Computed values

crystal; space group; system; theory; remark; result; experiment
quaternary Heusler VFeCoAl; -; -; DFT-r2SCAN; -; calculated band gap 0.00 eV; -
SrAuP; P63/mmc; -; vdW-DF3-opt2; -; calculated band gap 0.00 eV; -
tetragonal Ag2InBS4; #82; -; DFT-HSE06; -; calculated band gap 2.15 eV; -
tetragonal NbPd9Bi2; #123; -; DFT-r2SCAN; -; "plasma frequency 3.03 eV; rms Fermi velocity 3.21 ×10⁵ m/s; resistivity times mean free path 19.8 ×10⁻¹⁶ Ω m²; lowest plasma frequency 2.54 eV; highest plasma frequency 3.24 eV; resistivity times mean free path along best axis 17.2 ×10⁻¹⁶ Ω m²"; -
CsBaErO3; Cmcm; -; DFT-r2SCAN; -; "electron mass (along b) 0.33 m_e; electron mass (along c) 0.42 m_e; electron mass (along a) 0.42 m_e"; -
rhombohedral Be3MgSeTe3; #160; under uniaxial strain of -1.6% in the [0001] direction; PET-OMat-S (machine-learned potential); without LO-TO splitting; top optical phonon 538 cm⁻¹; -
orthorhombic NaAlB14; #74; -; DFT-r2SCAN; -; "quadrupole coupling size (Al) 17.5 MHz; highest NQR line (Al) 4.69 MHz"; -
rhombohedral Mo3N2; #166; -; DFT-r2SCAN; -; "absorption of a small sphere in water (400 to 700 nm) 11 μm²/μm³; absorption of a small sphere in water (700 to 1350 nm) 5.4 μm²/μm³"; -
CaPb3 on ZnSe(001); -; -; r2SCAN with HSE06 band edges; this method failed its lab check; "electron barrier 1.09 eV; hole barrier 1.20 eV"; -
CaNiCu2Ga4; R-3m; -; DFT-r2SCAN; -; "absorption of a small sphere in water (400 to 700 nm) 18 μm²/μm³; absorption of a small sphere in water (700 to 1350 nm) 4.3 μm²/μm³"; -
theta-Al2O3; C2/m; F on O's site next to F on O's site; DFT-HSE06; -; "binding energy (positive if they attract) (Fermi level at the valence band's top) -0.39 eV; binding energy (positive if they attract) (Fermi level at mid-gap) -0.39 eV; binding energy (positive if they attract) (Fermi level at the conduction band's bottom) 0.72 eV; binding energy (positive if they attract) (between neutral defects) 1.67 eV"; -
rhombohedral MnPt3O8; #166; -; r2SCAN+rVV10; -; "energy above hull 108 meV/atom; cohesive energy 4.63 eV/atom; density 9.27 g/cm³; formation energy with spin-orbit coupling -0.935 eV/atom"; -
orthorhombic Ba3PtS2; #71; -; r2SCAN+rVV10; -; "energy above hull 61 meV/atom; cohesive energy 5.01 eV/atom; density 5.74 g/cm³; formation energy with spin-orbit coupling -1.821 eV/atom"; -
tetragonal NbF4; #139; 2D sheet, 3L; r2SCAN+rVV10; -; cleavage energy 0.49 J/m²; -
triclinic C9H6N3O7Tb; #2; -; r2SCAN+rVV10 shifted to the HSE06 gap; -; "refractive index at 589 nm (at 10° from a) 1.63; refractive index at 589 nm (at 40° from c) 1.92; refractive index at 589 nm (at 31° from b) 2.02"; -
monoclinic KPuBr5; #15; -; r2SCAN+rVV10; -; "energy above hull 63 meV/atom; cohesive energy 3.39 eV/atom; density 4.68 g/cm³; formation energy with spin-orbit coupling -1.680 eV/atom"; -
orthorhombic Fe3NiB2; #42; -; DFT-r2SCAN; -; "nearest neighbours (B–B) 2.10 Å; nearest neighbours (Ni–B) 2.15 Å; nearest neighbours (Fe–B) 2.17 Å"; -
FrRb2Ag3As2; R-3m; -; r2SCAN+rVV10 shifted to the HSE06 gap; -; "refractive index at 589 nm (across c) 3.43; refractive index at 589 nm (along c) 3.20"; -
hexagonal Ta5S8; #194; (0001) slab, 4 S termination above 4 Ta; DFT-r2SCAN; -; work function 5.95 eV; -
tetragonal Sr2MgPd4In3; #115; -; DFT-r2SCAN; -; "field gradient Vzz (Sr) -0.44 ×10²¹ V/m²; field gradient's asymmetry (Sr) 0.32; quadrupole coupling size (Sr) 3.27 MHz; highest NQR line (Sr) 0.540 MHz; field gradient Vzz (Mg) 1.15 ×10²¹ V/m²; field gradient's asymmetry (Mg) 0.00"; -
tetragonal Fe2MnSn; #107; -; DFT-r2SCAN; -; "permittivity at 633 nm (ε1) 1.1; permittivity at 633 nm (ε2) 25"; -
tetragonal VWRu4CuGe; #123; -; DFT-r2SCAN; -; net moment 0.00 μB per atom; -
KSb; P21/c; -; r2SCAN with spin–orbit coupling; -; "valence spin splitting 0.00 meV; valence spin splitting coefficient α 0.00 eV Å; conduction spin splitting 0.00 meV; conduction spin splitting coefficient α 0.00 eV Å"; -
Sr2Pt2Au; Immm; -; DFT-r2SCAN; -; "interband ε2 (0.5 eV) 17; interband ε2 (0.75 eV) 17; interband ε2 (1 eV) 25; interband ε2 (1.25 eV) 20; interband ε2 (1.5 eV) 16; interband ε2 (2 eV) 11"; -
1T-PtS2; P-3m1; Bi substituting for Pt, 1 in 9; DFT-HSE06; doubtful; calculated widest gap near the Fermi level 0.590 eV; undoped PtS2 (P-3m1): band gap 0.95 eV
trigonal PtSe2(0001)/cubic CoAl(110) interface; -; -; r2SCAN+rVV10; -; "work of separation 1.35 J/m²; shortest distance across 2.27 Å; contact potential -0.0422 eV"; -
tetragonal Sc2MgSn2; #127; -; DFT-r2SCAN; -; "colour CIELAB (L*) 76; colour CIELAB (a*) 0.00; colour CIELAB (b*) 5; colour CIELAB (C*) 5"; -
monoclinic CsK3Cu2P2; #6; -; r2SCAN+rVV10; -; "energy above hull 17 meV/atom; cohesive energy 2.78 eV/atom; density 3.35 g/cm³"; -
Y3ScO6; R-3; -; DFT-r2SCAN; -; "bulk over shear modulus 2.28; longitudinal sound speed 7.17 km/s; transverse sound speed 3.77 km/s; mean sound speed 4.22 km/s; Debye temperature 520 K; minimum lattice thermal conductivity 1.4 W/(m K)"; -
orthorhombic Fe6Co3Pt4Ni3; #65; chromium incorporated on the iron sublattice (next to 2 Co, 4 Fe, 2 Ni and 4 Pt), 1-in-12 replacement; PBEsol+DMFT; -; "largest lasting moment of a d shell in the paramagnet 3.485 μB; largest instantaneous moment of a d shell 3.752 μB"; -
hexagonal SrLa5In3; #189; -; DFT-r2SCAN; -; "field gradient Vzz (Sr) 2.47 ×10²¹ V/m²; field gradient's asymmetry (Sr) 0.00; quadrupole coupling size (Sr) 18.2 MHz; highest NQR line (Sr) 3.04 MHz"; -
hexagonal CsMnBr3; #194; (0001) biaxial strain, ε = -2%; DFT-PBEsol; not the ground state; "largest spin moment on one atom 4.367 μB; magnetocrystalline anisotropy (positive for an easy axis) -0.028 meV/atom; magnetocrystalline anisotropy per volume (positive for an easy axis) -0.147 MJ/m³; orbital moment of the most magnetic element 0.012 μB; energy relative to the unstrained cell 3.264 meV/atom; mean in-plane stress, positive in tension -0.820 GPa"; unstrained CsMnBr3 (P63/mmc): ordered moment 3.3 μB (for Mn, extrapolated to 0 K, by neutron scattering)